Values from experiment

By experiment, one obtains for TiPH9C2N2O5 (P21/c, 80 atoms per cell, 293 K, diffraction) a unit-cell volume of 662.7 Å³. Measurements on Ca3Al2Si3O12 (Ia-3d, Z = 8, diffraction) yield a unit-cell volume of 1661 Å³. Measurements on C9H6ClNO2 (P-1, 38 atoms per cell, 293 K, diffraction) yield a unit-cell volume of 394.7 Å³. By experiment, one obtains for SiC (6H, P63mc, 12 atoms per cell) a unit-cell volume of 124.7 Å³.